Task: estimate the PBEsol+DMFT at 600 K with a fixed double counting result for V2NiCuSi2 [Pmc21] (double counting: fixed, bands: pbesol, kelvin: 600).
Answer: DMFT magnetic-ion character of the band-edge states (lesser of the two edge values, 0 if there is no gap or a broad band defines it) 0.00 % and electronic heat capacity coefficient by DMFT 12.6 mJ/(mol K²)

Task: estimate the r2SCAN+rVV10 result for Hg3GaBr [C2].
Answer: E_hull 69 meV atom⁻¹, cohesive energy per atom 1.53 eV atom⁻¹, electronic density of states at the Fermi level N(E_F) 0.21 per eV per atom, bare electronic specific heat coefficient γ 2.45 mJ/(mol K²), ρ_calc 9.38 g/cm³ and E_form (SOC) -0.177 eV atom⁻¹

Q: What does r2SCAN give for La7Ni3 [P63mc]?
A: The E_hull is 0.0 meV atom⁻¹, the cohesive energy per atom is 4.35 eV atom⁻¹, the electronic density of states at the Fermi level N(E_F) is 0.95 per eV per atom, the bare electronic specific heat coefficient γ is 22.4 mJ/(mol K²) and the ρ_calc is 6.71 g/cm³.
In the lab, it shows a Sommerfeld coefficient of 44 mJ/(mol K²).

Q: What does r2SCAN give for InSn [P21/m]?
A: The cohesive energy per atom is 2.76 eV atom⁻¹, the electronic density of states at the Fermi level N(E_F) is 0.48 per eV per atom, the bare electronic specific heat coefficient γ is 2.26 mJ/(mol K²), the ρ_calc is 7.13 g/cm³ and the E_form (SOC) is 0.066 eV atom⁻¹.

Task: estimate the r2SCAN, quasi-harmonic to first order, at constant pressure, with the electrons' part, if any result for Ag4Zn [P213].
Answer: constant-pressure heat capacity C_p at 300 K computed with the r2SCAN functional 129.0 J/(mol K)

Task: estimate the r2SCAN result for Sc3InS6 [R3].
Answer: heat capacity at constant volume (50 K) 48 J/(mol K), heat capacity at constant volume (100 K) 128 J/(mol K), heat capacity at constant volume (200 K) 203 J/(mol K), heat capacity at constant volume (298 K) 226 J/(mol K), heat capacity at constant volume (600 K) 243 J/(mol K) and heat capacity at constant volume (1000 K) 247 J/(mol K)

Q: What does r2SCAN give for Ca2RhAu [P4/mmm]?
A: The E_hull is 49 meV atom⁻¹, the cohesive energy per atom is 3.84 eV atom⁻¹, the electronic density of states at the Fermi level N(E_F) is 0.26 per eV per atom, the bare electronic specific heat coefficient γ is 2.44 mJ/(mol K²), the ρ_calc is 7.33 g/cm³ and the E_form (SOC) is -0.576 eV atom⁻¹.

Q: What does r2SCAN give for CaTcO3 [Pnma]?
A: The lattice vibrational entropy at 50 K is 3.5 J/(mol K), the lattice vibrational entropy at 100 K is 18.5 J/(mol K), the lattice vibrational entropy at 200 K is 58.5 J/(mol K), the lattice vibrational entropy at 298 K is 93.5 J/(mol K), the lattice vibrational entropy at 600 K is 169.5 J/(mol K) and the lattice vibrational entropy at 1000 K is 230.5 J/(mol K).

Task: estimate the r2SCAN result for YAuZn4 [Cmcm].
Answer: E_hull 92 meV atom⁻¹, cohesive energy per atom 2.60 eV atom⁻¹, electronic density of states at the Fermi level N(E_F) 0.49 per eV per atom, bare electronic specific heat coefficient γ 6.96 mJ/(mol K²), ρ_calc 8.51 g/cm³ and E_form (SOC) -0.371 eV atom⁻¹

Task: estimate the r2SCAN+rVV10 result for (La2O3)0.316(HfO2)0.579(ZrO2)0.105 glass (remark: a learned potential made the glass).
Answer: vibrational entropy S_vib at 300 K 2.78 k_B per atom and vibrational zero-point energy 58.7 meV atom⁻¹

Q: What does r2SCAN give for CuAlCr4Se8 [F-43m]?
A: The heat capacity at constant volume (50 K) is 81 J/(mol K), the heat capacity at constant volume (100 K) is 202 J/(mol K), the heat capacity at constant volume (200 K) is 297 J/(mol K), the heat capacity at constant volume (298 K) is 323 J/(mol K), the heat capacity at constant volume (600 K) is 343 J/(mol K) and the heat capacity at constant volume (1000 K) is 347 J/(mol K).

Task: estimate the r2SCAN result for the Ni3Al intermetallic.
Answer: relative formation volume ΔV_f/V_elements -7.63 %, formation enthalpy ΔH_f -163.6 kJ/mol, energy relative to the lowest-energy decomposition products -20.0 kJ/mol, modulus of elasticity in tension 261 GPa, bulk elastic modulus 202 GPa and rigidity modulus 102 GPa